{"formula": "O4SSn", "sg": "Pnma, #62", "case": "compare: mixture", "xc": "RPBE", "RPBE equilibrium volume [Å³/atom]": 19.06, "energy of formation E_f at the RPBE level [eV per atom]": -1.227, "measured": "volume = 13.87 Å³/atom (diffraction), formation enthalpy = -887 kJ/mol (298.15 K)"}